Simulation summary

r2SCAN gives the (010) surface of Na3Th(PO4)(P2O7) [P-1] (ending in O over half a plane of Na and O, from the bulk band edges) a surface ionization energy of 7.06 eV.
PET-OMat, harmonic, on a structure that the potential relaxed and DFT didn't gives cubic strontium titanium oxide [Pm-3m, No. 221] (remark: without LO-TO splitting) a top zone-centre optical mode of 510 cm⁻¹. Experiment gives it a highest zone-centre phonon of 546.1 cm⁻¹ (cubic perovskite, single crystal, 300 K, FTIR reflectivity).
r2SCAN gives orthorhombic Pd5Ga2 intermetallic [Pnma, No. 62] a Drude plasma frequency of 3.00 eV, an rms band velocity at the Fermi level of 4.50 ×10⁵ m/s, a ρ·λ of 26.0 ×10⁻¹⁶ Ω m², a lowest plasma frequency ωp of 2.71 eV, a largest intraband plasma frequency of 3.16 eV and a ρλ product along the best axis of 23.8 ×10⁻¹⁶ Ω m².
r2SCAN predicts that tetragonal calcium selenate [I4_1/a, No. 88] (temp. 300 K) has a phonon thermal conductivity along the a axis of 4.6 W/(m·K), a phonon thermal conductivity along b of 4.6 W/(m·K) and a lattice thermal conductivity along [001] of 3.4 W/(m·K).
r2SCAN gives tetragonal LaMnNiGe2 (lanthanum manganese nickel germanide) [I-4m2, No. 119] a 400–700 nm absorption cross section per volume of a sphere in water in the small-particle limit of 15 μm²/μm³ and a 700–1350 nm absorption cross section per volume of a sphere in water in the small-particle limit of 6.4 μm²/μm³.
r2SCAN gives orthorhombic V3CSb [Cmcm, No. 63] a total magnetic moment per atom of 0.00 Bohr magnetons per atom.
HSE06 predicts that In2BC2 [I4/mmm] has a lowest q = 0 optical phonon frequency ν_opt (minus sign if imaginary) of 90.62 cm⁻¹.
r2SCAN predicts that cubic Pr4OsTl intermetallic [F-43m, No. 216] has a transport spin polarisation Pt (negative for minority spin) of 0.00 %, a minimum plasma energy ħω_p over all directions of 1.72 eV, an ωp (maximum over directions) of 1.72 eV, a ρ0λ of 43.3 10⁻¹⁶ Ω m², a ρ × λ (best axis) of 43.3 10⁻¹⁶ Ω m² and a worst-axis ρλ product of 43.3 10⁻¹⁶ Ω m².